Computed values

monoclinic NbRuTe₂ (P2₁/c); r2SCAN+rVV10; V_zz(Ru) 7.48 ×10²¹ V/m²; Ru-site field-gradient asymmetry parameter 0.77; magnitude of C_Q(Ru) 83.2 MHz; highest nuclear quadrupole resonance frequency of ruthenium 22.8 MHz; V_zz(Nb) 12.4 ×10²¹ V/m²; Nb-site field-gradient asymmetry parameter 0.56
monoclinic Ca₈MgAu₂ (C2/m); r2SCAN meta-GGA; electronic density of states N(E_F) with SO coupling 0.73 per eV per atom
NiGa3 (Cmcm); r2SCAN meta-GGA; worst-axis ρ_0λ 15.1 ×10⁻¹⁶ Ω m²
hexagonal Ti₂Mn₃Ge (P6₃/mmc); PBEsol+DMFT at 600 K with a fixed double counting; magnetic-ion contribution to the states at the poorer edge of the DMFT gap (0 if there is no gap or a wide band sets it) 0.00 %; mean long-time local moment on manganese in dynamical mean-field theory 1.08 μ_B
tetragonal La₂Mg₃₆O₃₉ (P4̄m2); r2SCAN+U; formation energy per atom -3.06 eV atom⁻¹
Sc3C2 (P-3m1), neutral C vacancy, 35-atom cell, C-rich; HSE06 hybrid DFT (remark: doubtful: it includes the strain energy of another functional's geometry); formation energy E_f 0.61 eV
orthorhombic Ca₃Ag₄In₄ (Immm); r2SCAN meta-GGA; interband part of Im ε(ω) at a photon energy of 3 eV 9.4; interband part of Im ε(ω) at a photon energy of 5 eV 3.8
tetragonal CrPt₃ (I4/mmm), ferromagnetic (001) sheets with alternating magnetization; r2SCAN meta-GGA; density of states within about 0.4 eV of the Fermi energy 0.926 states/eV per atom; largest local spin magnetic moment μ_spin 3.189 μ_B; vs expt.: CrPt3 (Pm-3m): ordered moment 2.88 μB (for Cr, polarized neutron diffraction)
orthorhombic TlCrO₃ (Pnma), (010) slab, outermost layer TlO, subsurface O, from the bulk band edges; HSE06 hybrid DFT; surface ionization energy 5.30 eV
CsGeH (P21/m); HSE06 hybrid DFT; calculated bandgap energy 0.97 eV
TiCoIrIn (F-43m); r2SCAN meta-GGA; incompressibility 187 GPa
monoclinic K₂MgSnBr₆ (P2₁/c); r2SCAN+rVV10; cell volume per atom 31.1 A^3/atom
tetragonal BaPt₂Zn₂ (I4/mmm); SevenNet-0 (machine-learned potential); lowest optical phonon frequency at Γ (imaginary shown as negative) 51.54 cm^-1
triclinic Sc₄Zr₃O₁₂ (P1̄); r2SCAN meta-GGA; rms atomic displacement of scandium per Cartesian direction at 0 K 0.042 Å; rms atomic displacement of zirconium per Cartesian direction at 0 K 0.033 Å; rms atomic displacement of oxygen per Cartesian direction at 0 K 0.055 Å
tetragonal Cs₃AgF₅ (P4/mbm); r2SCAN meta-GGA; average Bader charge of Cs 0.91 e; average Bader charge of Ag 1.12 e; average Bader charge of F -0.77 e
Li₂ZrF₆ (101̄0)/CuGaSe₂ (101) heterojunction; r2SCAN+rVV10 with HSE06 band edges; valence band step from CuGaSe₂ to Li₂ZrF₆ -4.97 eV; conduction band step from CuGaSe₂ to Li₂ZrF₆ 2.65 eV